[harmonic phonons in HSE06 (as a correction to r²SCAN's)] trigonal BaBAsO5 (P3121): S_vib (298 K, HSE06) = 151.2 J/(mol K), heat capacity at 298 K in the harmonic approximation (HSE06) = 132.0 J/(mol K), upper-to-lower edge frequency ratio of the lowest phonon band gap (HSE06, 1 if no gap) = 1.02, HSE06 highest zone-center phonon frequency without the non-analytical correction = 1133 1/cm, HSE06 imaginary soft-mode frequency (most negative value, 0 if none) = 0 1/cm, HSE06 frequency of the softest zone-centre optic mode (negative when imaginary) = 64 1/cm
[harmonic phonons in HSE06 (with PBEsol+U's Born charges)] brannerite-type cobalt(II) metavanadate (CoV2O6): S_vib (298 K, HSE06) = 174.6 J/(mol K), heat capacity at 298 K in the harmonic approximation (HSE06) = 162.0 J/(mol K), upper-to-lower edge frequency ratio of the lowest phonon band gap (HSE06, 1 if no gap) = 1.06, HSE06 highest zone-center phonon frequency without the non-analytical correction = 1030 1/cm, HSE06 imaginary soft-mode frequency (most negative value, 0 if none) = 0 1/cm, HSE06 frequency of the softest zone-centre optic mode (negative when imaginary) = 82 1/cm
[harmonic phonons in HSE06 (as a correction to r²SCAN's)] rhombohedral Sr6YRh(BO3)6 (R-3): S_vib (298 K, HSE06) = 598 J/(mol K), heat capacity at 298 K in the harmonic approximation (HSE06) = 538 J/(mol K), upper-to-lower edge frequency ratio of the lowest phonon band gap (HSE06, 1 if no gap) = 1.36, HSE06 highest zone-center phonon frequency without the non-analytical correction = 1338 1/cm, HSE06 imaginary soft-mode frequency (most negative value, 0 if none) = 0 1/cm, HSE06 frequency of the softest zone-centre optic mode (negative when imaginary) = 88 1/cm
[harmonic phonons in HSE06 (as a correction to r²SCAN's)] trigonal Mg2CdO3 (P-3m1): S_vib (298 K, HSE06) = 112.2 J/(mol K), heat capacity at 298 K in the harmonic approximation (HSE06) = 120.0 J/(mol K), upper-to-lower edge frequency ratio of the lowest phonon band gap (HSE06, 1 if no gap) = 1, HSE06 highest zone-center phonon frequency without the non-analytical correction = 605 1/cm, HSE06 imaginary soft-mode frequency (most negative value, 0 if none) = 0 1/cm, HSE06 frequency of the softest zone-centre optic mode (negative when imaginary) = 129 1/cm
[harmonic phonons in HSE06 (as a correction to r²SCAN's)] wurtzite BeO (P63mc): S_vib (298 K, HSE06) = 13.4 J/(mol K), heat capacity at 298 K in the harmonic approximation (HSE06) = 24.8 J/(mol K), upper-to-lower edge frequency ratio of the lowest phonon band gap (HSE06, 1 if no gap) = 1.07, HSE06 highest zone-center phonon frequency without the non-analytical correction = 898 1/cm, HSE06 imaginary soft-mode frequency (most negative value, 0 if none) = 0 1/cm, HSE06 frequency of the softest zone-centre optic mode (negative when imaginary) = 340 1/cm [measured: standard entropy = 14.14 J/(mol K) (298.15 K), heat capacity = 25.76 J/(mol K) (300 K), highest zone-centre phonon = 1097 cm⁻¹ (bromellite, Raman)]
[harmonic phonons in HSE06 (as a correction to r²SCAN's)] Al10Si2O19 (Pm): S_vib (298 K, HSE06) = 375 J/(mol K), heat capacity at 298 K in the harmonic approximation (HSE06) = 480 J/(mol K), upper-to-lower edge frequency ratio of the lowest phonon band gap (HSE06, 1 if no gap) = 1.03, HSE06 highest zone-center phonon frequency without the non-analytical correction = 1239 1/cm, HSE06 imaginary soft-mode frequency (most negative value, 0 if none) = 0 1/cm, HSE06 frequency of the softest zone-centre optic mode (negative when imaginary) = 67 1/cm
[harmonic phonons in HSE06 (as a correction to r²SCAN's)] geikielite (magnesium metatitanate) (MgTiO3): S_vib (298 K, HSE06) = 73.5 J/(mol K), heat capacity at 298 K in the harmonic approximation (HSE06) = 90.5 J/(mol K), upper-to-lower edge frequency ratio of the lowest phonon band gap (HSE06, 1 if no gap) = 1, HSE06 highest zone-center phonon frequency without the non-analytical correction = 727 1/cm, HSE06 imaginary soft-mode frequency (most negative value, 0 if none) = 0 1/cm, HSE06 frequency of the softest zone-centre optic mode (negative when imaginary) = 224 1/cm [measured: standard entropy = 74.65 J/(mol K) (298.15 K, adiabatic calorimetry), heat capacity = 91.88 J/(mol K) (298 K), highest zone-centre phonon = 714 cm⁻¹ (powder, 293 K, Raman spectroscopy)]
[harmonic phonons in HSE06 (as a correction to r²SCAN's)] triclinic La2W2O9: S_vib (298 K, HSE06) = 281 J/(mol K), heat capacity at 298 K in the harmonic approximation (HSE06) = 246 J/(mol K), upper-to-lower edge frequency ratio of the lowest phonon band gap (HSE06, 1 if no gap) = 1.08, HSE06 highest zone-center phonon frequency without the non-analytical correction = 938 1/cm, HSE06 imaginary soft-mode frequency (most negative value, 0 if none) = 0 1/cm, HSE06 frequency of the softest zone-centre optic mode (negative when imaginary) = 69 1/cm [measured: standard entropy = 255 J/(mol K)]
[harmonic phonons in HSE06 (with PBEsol+U's Born charges)] orthorhombic Ca3V2O7 (Cmc21): S_vib (298 K, HSE06) = 228 J/(mol K), heat capacity at 298 K in the harmonic approximation (HSE06) = 234 J/(mol K), upper-to-lower edge frequency ratio of the lowest phonon band gap (HSE06, 1 if no gap) = 1, HSE06 highest zone-center phonon frequency without the non-analytical correction = 820 1/cm, HSE06 imaginary soft-mode frequency (most negative value, 0 if none) = 0 1/cm, HSE06 frequency of the softest zone-centre optic mode (negative when imaginary) = 95 1/cm
[harmonic phonons in HSE06 (as a correction to r²SCAN's, with PBEsol's Born charges)] orthorhombic gadolinium orthogallate (GdGaO3) (Pnma): S_vib (298 K, HSE06) = 102.0 J/(mol K), heat capacity at 298 K in the harmonic approximation (HSE06) = 98.5 J/(mol K), upper-to-lower edge frequency ratio of the lowest phonon band gap (HSE06, 1 if no gap) = 1.05, HSE06 highest zone-center phonon frequency without the non-analytical correction = 685 1/cm, HSE06 imaginary soft-mode frequency (most negative value, 0 if none) = 0 1/cm, HSE06 frequency of the softest zone-centre optic mode (negative when imaginary) = 89 1/cm
[harmonic phonons in HSE06 (as a correction to r²SCAN's)] Sr6YGa(BO3)6 (R-3): S_vib (298 K, HSE06) = 605 J/(mol K), heat capacity at 298 K in the harmonic approximation (HSE06) = 541 J/(mol K), upper-to-lower edge frequency ratio of the lowest phonon band gap (HSE06, 1 if no gap) = 1.05, HSE06 highest zone-center phonon frequency without the non-analytical correction = 1341 1/cm, HSE06 imaginary soft-mode frequency (most negative value, 0 if none) = 0 1/cm, HSE06 frequency of the softest zone-centre optic mode (negative when imaginary) = 83 1/cm